Simulation summary

YInN2 (Cmmm); GGA-PBEsol; ΔE<sub>f</sub> -0.87 eV per atom
MoSiP (C2/m, #12); r²SCAN; ΔE<sub>f</sub> -0.36 eV per atom
TiGa<sub>3</sub> (P4/mmm, #123); GGA-PBEsol; ΔE<sub>f</sub> -0.19 eV per atom
SrPt<sub>2</sub>As<sub>2</sub> (P2<sub>1</sub>/c, #14); r²SCAN; ΔE<sub>f</sub> -0.85 eV per atom
SrBeAsH (P3m1, #156); HSE; ΔE<sub>f</sub> -0.81 eV per atom
PdAu<sub>2</sub>Cd (P4/mmm, #123); r²SCAN; ΔE<sub>f</sub> -0.30 eV per atom
Mg<sub>2</sub>Ti<sub>4</sub>C<sub>3</sub>O<sub>3</sub> (P-3m1, #164); r²SCAN; ΔE<sub>f</sub> -1.97 eV per atom
ScInN2 (P4/nmm), 2 + 2 superlattice; PET-OMat-S (machine-learned potential); ΔE<sub>f</sub> -0.82 eV per atom
HfCl2 (Fm-3m); DFT-LDA; ΔE<sub>f</sub> -1.22 eV per atom
metaarsenious acid (Pc, #7); r²SCAN; ΔE<sub>f</sub> -1.15 eV per atom
TiNb<sub>8</sub>C<sub>8</sub> (P-31m, #162); r²SCAN; ΔE<sub>f</sub> -0.73 eV per atom
tetragonal spinel zinc manganese oxide; r²SCAN; ΔE<sub>f</sub> -1.99 eV per atom [experiment: formation enthalpy -1337 kJ/mol (hetaerolite, 298.15 K)]
Ba2PoO4 (I4/mmm); r2SCAN+rVV10; ΔE<sub>f</sub> -2.26 eV per atom
Bi2Te3 (R3m); HSE06+D3; ΔE<sub>f</sub> -0.24 eV per atom [experiment: Bi2Te3 (R-3m): formation enthalpy -79.21 kJ/mol (powder, 298 K, EMF of concentration cells)]
YRu2Si2 (I4/mmm); GGA-PBE; ΔE<sub>f</sub> -0.88 eV per atom
LiAuGa<sub>2</sub> (Fm-3m, #225); r²SCAN; ΔE<sub>f</sub> -0.29 eV per atom
Ni<sub>2</sub>ZnSe (I4/mmm, #139); r²SCAN; ΔE<sub>f</sub> 0.10 eV per atom
PdGeS3 (C2/m); HSE; ΔE<sub>f</sub> -0.48 eV per atom
NaSrN (P4/nmm, #129); rev-vdW-DF2; ΔE<sub>f</sub> -0.21 eV per atom
layered perovskite RbPrTa<sub>2</sub>O<sub>7</sub> (P4/mmm, #123); r²SCAN; ΔE<sub>f</sub> -3.17 eV per atom
MgTa3H4 (C2/m); r²SCAN; ΔE<sub>f</sub> -0.08 eV per atom
K2Ti2Sn2O7 (P-3m1); r2SCAN+rVV10; ΔE<sub>f</sub> -2.50 eV per atom
NaMnF4 (C2/c); r2SCAN+U+rVV10; ΔE<sub>f</sub> -2.88 eV per atom
CdZrCSe (P3m1); GGA-PBE; ΔE<sub>f</sub> 0.03 eV per atom
zirconium oxysulfate (I-4m2, #119); r²SCAN; ΔE<sub>f</sub> -2.36 eV per atom
RbScInSe<sub>3</sub> (C2/m, #12); r2SCAN+rVV10; ΔE<sub>f</sub> -1.43 eV per atom
Li<sub>2</sub>SrGeS<sub>4</sub> (I-42m, #121); rev-vdW-DF2; ΔE<sub>f</sub> -1.33 eV per atom
Sc<sub>2</sub>NiAl<sub>2</sub>Si<sub>4</sub> (I4/mmm, #139); r²SCAN; ΔE<sub>f</sub> -0.25 eV per atom
Fe<sub>2</sub>STe (P2<sub>1</sub>/m, #11), 2D slab, 1 layer; PBE+D3(BJ) (remark: doubtful); ΔE<sub>f</sub> -0.19 eV per atom
InSbTe<sub>3</sub> (R3m, #160); MACE-MPA-0 (machine-learned potential) (remark: doubtful: it includes the strain energy of another functional's geometry); ΔE<sub>f</sub> -0.21 eV per atom
Ca<sub>4</sub>In<sub>3</sub>Ge<sub>4</sub> (C2/m, #12); r²SCAN; ΔE<sub>f</sub> -0.59 eV per atom
SrAg<sub>2</sub>SiS<sub>4</sub> (I-42m, #121); r²SCAN; ΔE<sub>f</sub> -1.02 eV per atom